DFT results

compound & space group & theory & linear CTE α$_{avg}$ (300 K) [ppm/°C] & mode-averaged Grüneisen parameter at T = 300 K & C$_{p}$(300 K) [J/(mol K)] & entropy at 298.15 K [J/(mol K)] & lab value \\
\hline
anatase TiO$_{2}$ & - & GGA-PBEsol & 4.894 & 0.971 & 56.25 & 51.87 & linear thermal expansion coefficient 5.78 10⁻⁶/K (298.15 K, synchrotron powder X-ray diffraction), heat capacity 56.7 J/(mol K) (anatase, 298 K), standard entropy 50 J/(mol K) (anatase, 298.15 K); TiO2 (rutile, P42/mnm): Grüneisen parameter 1.72 (298 K, thermal, from Hill average bulk modulus, ultrasonic pulse) \\
intermetallic Mn$_{3}$Fe & Pm$\bar{3}$m & GGA-PBEsol & 9.023 & 2.178 & 97.84 & 112.80 & - \\
intermetallic FeRuAl$_{4}$ & Cmmm & PET-OMAD-S (machine-learned potential) & 9.889 & 1.702 & 131.28 & 132.48 & - \\
magnesium tin germanide Mg$_{8}$Sn$_{3}$Ge & Pm$\bar{3}$m & GGA-PBEsol & 16.11 & 1.408 & 287.3 & 400.3 & - \\